Computed values

MACE-MPA-0 (machine-learned potential) run on CrS (P63/mmc), +1.2% biaxial strain in the (0001) plane finished: V/N = 14.6 Å³ per atom [measured: unstrained CrS (P63/mmc): volume = 14.81 Å³/atom (diffraction)]